Computed values

Crystal; Space group; Case; Theory; Remark; Result; experiment
HgCd₇Te₈; F4̄3m, No. 216; positive charge carriers (holes); HSE06 with spin–orbit coupling; -; "maximum S²σ/τ at 300 K 5.5 ×10¹⁰ W/(m K² s); maximum S²σ/τ at 600 K 16 ×10¹⁰ W/(m K² s); maximum S²σ/τ at 900 K 28 ×10¹⁰ W/(m K² s)"; -
Sr2MgPd3Ga4; P-4m2; -; DFT-r2SCAN; -; "ε_2^inter(0.5 eV) 81; ε_2^inter(0.75 eV) 43; ε_2^inter(1 eV) 33; ε_2^inter(1.25 eV) 21; ε_2^inter(1.5 eV) 19; ε_2^inter(2 eV) 9.7"; -
KSeO₄; P1̄, No. 2; +0.75% strain applied along the [100] axis; HSE06+BSE; -; "E_b (lowest direct exciton) 3.523 eV; lowest bright exciton energy 4.276 eV"; -
C₁₄H₈Ag₂N₈; P1̄, No. 2; -; r²SCAN+rVV10; -; "4d-projected electron count per Ag site in the occupied bands 9.8; DOS-weighted average of E − E_VBM over occupied Ag 4d states -2.01 eV; 2p-projected electron count per C site in the occupied bands 2.5; DOS-weighted average of E − E_VBM over occupied C 2p states -5.19 eV; 2p-projected electron count per N site in the occupied bands 3.6; DOS-weighted average of E − E_VBM over occupied N 2p states -4.03 eV"; -
MgSeO₃; R3̄, No. 148; -; DFT-HSE06; -; "theoretical minimum vertical gap between the valence and conduction bands 5.62 eV; theoretical E_g (with SOC) 5.61 eV"; -
Ti₅Mn₃; P4/mmm, No. 123; -; DFT-r2SCAN; -; "reflectance dip wavelength 570 nm; R_min at the reflectivity dip 53 %"; -
amorphous Si41Al33Y26 oxide; -; -; a learned potential; -; "density ρ 3.272 g cm⁻³; number density 75.279 atoms/nm³; mean cation coordination number 4.775"; -
AgHf₂O₃(BO₃); Pc, No. 7; -; DFT-r2SCAN; -; "density ρ 8.07 g cm⁻³; energy relative to competing phases 131 meV/atom; cohesive energy of the solid 6.71 eV/atom"; -
Ta₃Ir₃Ge₂Si; P6̄2m, No. 189; -; optB88-vdW; doubtful: it includes the strain energy of another functional's geometry; E_form -0.38 eV/atom; -
PdSi₂P₃; Imm2, No. 44; -; DFT-r2SCAN; -; "second-order elastic constant C44 76.5 GPa; second-order elastic constant C55 67.1 GPa; second-order elastic constant C66 31.8 GPa"; -
Rb2AgIrCl6; Fm-3m; -; r²SCAN+rVV10; -; "Pugh's ductility index (B/G) 2.53; longitudinal wave speed c_L 3.69 km s⁻¹; v_t 1.88 km s⁻¹; Debye velocity 2.10 km s⁻¹; Debye temperature 214 K; minimum lattice thermal conductivity κ_min 0.48 W/mK"; -
CoP4O11; P-1; -; r²SCAN+U; -; "3d-projected electron count per Co site in the occupied bands 7.1; DOS-weighted average of E − E_VBM over occupied Co 3d states -2.09 eV; 3p-projected electron count per P site in the occupied bands 1.0; DOS-weighted average of E − E_VBM over occupied P 3p states -6.97 eV; 2p-projected electron count per O site in the occupied bands 4.8; DOS-weighted average of E − E_VBM over occupied O 2p states -4.32 eV"; -
Fe₂Sb₃As; Pm, No. 6; -; DFT-r2SCAN; -; Fermi-level DOS including spin-orbit effects 0.29 per eV per atom; -
X2-Y2SiO5; C2/c; -; r²SCAN0; -; static dielectric constant ε_0 10.2; static permittivity = 10.21 (monoclinic, single crystal, along b, 6 K, multi-mode whispering gallery microwave resonator)
ZnHg4Se2Te3; I-4m2; -; Stillinger-Weber (force field); -; "VRH shear modulus G 16.63 GPa; E_Hill 44.67 GPa; C11 72.24 GPa; C12 31.39 GPa; C13 38.69 GPa; C33 64.33 GPa"; -
alpha-CuInSe₂; -; point defect V_In, growth conditions giving the lowest defect formation energy; r²SCAN with HSE06 band edges; -; "formation energy E_f of the defect with charge +1 for a Fermi level at the top of the valence band 2.19 eV; formation energy E_f of the defect with charge -1 for a Fermi level at the top of the valence band 2.10 eV; formation energy E_f of the defect with charge -2 for a Fermi level at the top of the valence band 2.29 eV; formation energy E_f of the defect with charge -3 for a Fermi level at the top of the valence band 3.41 eV"; -